DFT results

Compound & Symmetry & Case & Theory & Remark & Result & measured \\
\hline
monoclinic GdCd7Zn8AsTe7Se8 (101) surface & Cm, monoclinic & - & r2SCAN+rVV10 & - & surface energy 0.50 J/m² & - \\
hexagonal MgRh6Si4 & P-6m2, hexagonal & - & PBEsol & without LO-TO splitting & top optical phonon 432 cm⁻¹ & - \\
HfS3 & P21/m & (10-1) surface, ending in S over 2 S, from the bulk band edges & r2SCAN+rVV10 & - & surface electron affinity 4.55 eV & - \\
Ca12Pd6Bi & Im-3 & - & r²SCAN & - & energy of formation -0.56 eV per atom & - \\
trigonal CaAgGaF6 & P-31c, trigonal & conduction-band electrons & HSE06 with spin–orbit coupling & - & highest power factor over relaxation time (300 K) 3.0 ×10¹⁰ W/(m K² s); highest power factor over relaxation time (600 K) 8.8 ×10¹⁰ W/(m K² s) & - \\
double perovskite La2MgZrO6 & - & for T = 600 K & r²SCAN & - & median free path (heat carriers) 23 nm; median speed (heat carriers) 3.1 km/s; median lifetime (heat carriers) 6.2 ps & - \\
Nb3TiCN2 & Immm & - & PBEsol & without LO-TO splitting & top optical phonon 735 cm⁻¹ & - \\
rhombohedral Au2P2S6 & R-3m, rhombohedral & - & r²SCAN & - & net moment 0.00 μB per atom & - \\
monoclinic BaY2Ni4Ga2 & C2/m, monoclinic & - & r²SCAN & - & energy of formation -0.42 eV per atom & - \\
orthorhombic Bi2TeO6 & Cmce, orthorhombic & - & r²SCAN & - & density 8.81 g/cm³; energy above competing phases 8 meV/atom; cohesive energy 3.91 eV/atom & - \\
U2Ni2In & P4/mbm & - & HSE06 & - & density of states within about 0.2 eV of the Fermi level 0.535 states/eV per atom; spin polarisation near the Fermi level 26.31 %; largest spin moment on one atom 1.927 μB & - \\
triclinic C32H22CuN8O4S4 & P1, triclinic & - & HSE06 & - & calculated band gap 1.67 eV & - \\
tetragonal Mn2MoAl & P4/mmm, tetragonal & - & r²SCAN & - & mean Bader charge (Mn) -0.08 e; mean Bader charge (Mo) -0.21 e; mean Bader charge (Al) 0.37 e & - \\
tetragonal Ti4Mo (110) surface & I4/m, tetragonal & d_slab = 10.1 Å & SCAN+rVV10 & - & work function 3.62 eV & - \\
NiFeO(PO4) & Pnma & at 600 K & r2SCAN+U & - & lattice thermal conductivity (a) 2.2 W/(m K); lattice thermal conductivity (b) 3.3 W/(m K); lattice thermal conductivity (c) 2.4 W/(m K) & - \\
Pt3In–c-BN(001) interface & - & - & r2SCAN with HSE06 band edges & this method failed its lab check & electron barrier 4.02 eV; hole barrier 1.76 eV & - \\
hexagonal Na5AgP2 & P63/mmc, hexagonal & - & HSE06 & - & calculated band gap 1.24 eV & - \\
rhombohedral Ni2MnGeO6 & R3, rhombohedral & - & r2SCAN+U & - & mean on site force constant (Ni) 236 N/m; mean on site force constant (Mn) 411 N/m; mean on site force constant (Ge) 358 N/m; mean on site force constant (O) 238 N/m & - \\
Ag2TiO3 & C2/c & electrons & r2SCAN with spin–orbit coupling & - & Seebeck coefficient at 600 K (doping 1e+18 per cm³) -629 μV/K; Seebeck coefficient at 600 K (doping 1e+19 per cm³) -431 μV/K; Seebeck coefficient at 600 K (doping 1e+20 per cm³) -239 μV/K; Seebeck coefficient at 600 K (doping 1e+21 per cm³) -72 μV/K & - \\
trigonal CaMg2(PO4)2 & P-3, trigonal & for T = 600 K & r²SCAN & - & frequency below which heat is carried (90%) 337 cm-1 & - \\
sodalite-type Li4Al3Ge3O12Br & - & - & r²SCAN & - & largest longitudinal e 0.22 C/m²; largest longitudinal d 2.7 pC/N; largest shear d 4.7 pC/N; size of hydrostatic d 0.0 pC/N; largest longitudinal g 55.9 mV m/N; largest thickness coupling k2 0.9 % & - \\
monoclinic Ba6PN2I3 & C2/m, monoclinic & - & r2SCAN+rVV10 & - & field gradient Vzz (P) 1.60 ×10²¹ V/m²; field gradient's asymmetry (P) 0.05; field gradient Vzz (N) 0.50 ×10²¹ V/m²; field gradient's asymmetry (N) 0.20; quadrupole coupling size (N) 0.248 MHz; highest NQR line (N) 0.198 MHz & - \\
monoclinic V2ReS6 & Cm, monoclinic & uniaxially strained by -0.75% along [010] & LDA & - & density of states within about 0.2 eV of the Fermi level 0.430 states/eV per atom & - \\
layered LiCoO2 & R-3m & - & r²SCAN & - & lowest optical phonon at the zone centre (negative if imaginary) 248.4 cm⁻¹; mean lattice thermal conductivity at 300 K 32.43 W/(m K); lattice thermal conductivity across the c axis at 300 K 44.17 W/(m K); lattice thermal conductivity along the c axis at 300 K 8.956 W/(m K); mean lattice thermal conductivity at 300 K with a single isotope of each element 33.14 W/(m K) & thermal conductivity = 4 W/(m K) (polycrystal, 280 K, steady-state) \\
tetragonal TiNbPdAl & P4mm, tetragonal & - & r²SCAN & - & energy of formation -0.48 eV per atom & - \\
Ca2FeO3Cl & P4/nmm & - & r2SCAN+U & - & net moment 0.00 μB per atom & - \\
SrCaPt4Sb4 & P4mm & +1.5% biaxial strain in the (001) plane & MACE-MPA-0 (machine-learned potential) & - & energy relative to the unstrained cell 2.129 meV/atom; mean in-plane stress, positive in tension 0.955 GPa & - \\
tetragonal Ca6AgGa2 & P42/mnm, tetragonal & - & r²SCAN & - & shear modulus 19.7 GPa; Young's modulus 48.7 GPa; Poisson ratio 0.24; density 3.06 g/cm³; hydrostatic bulk modulus 30.6 GPa; universal anisotropy index 0.15 & - \\
tetragonal PbEu2SnTe4 & P4/mmm, tetragonal & - & r2SCAN+rVV10 shifted to the HSE06 gap & - & refractive index at long wavelengths 3.92; electronic permittivity 15.4; refractive index at 589 nm 4.37; birefringence at long wavelengths 0.167; birefringence at 589 nm 0.788; onset of direct absorption at 1 per μm 1.09 eV & - \\
orthorhombic Mo20FeSi42 & Immm, orthorhombic & - & r²SCAN & - & density 6.25 g/cm³; energy above competing phases 19 meV/atom; cohesive energy 5.42 eV/atom; states at Fermi level 0.07 per eV per atom & - \\
tetragonal Au6AlBi & P4/mmm, tetragonal & - & r²SCAN & - & interband ε2 (0.5 eV) 96; interband ε2 (0.75 eV) 81; interband ε2 (1 eV) 65; interband ε2 (1.25 eV) 41; interband ε2 (1.5 eV) 33; interband ε2 (2 eV) 17 & - \\
orthorhombic Ca6Pt5Ag & Cmmm, orthorhombic & - & r²SCAN & - & unscreened plasma energy of free electrons 3.96 eV; lowest plasmon 10.33 eV; plasmonic quality −ε1/ε2 at 633 nm 1.1; sunlight absorbed by an opaque piece 33 %; daylight through a 10 nm film 36 %; width of hyperbolic range 0.00 eV & - \\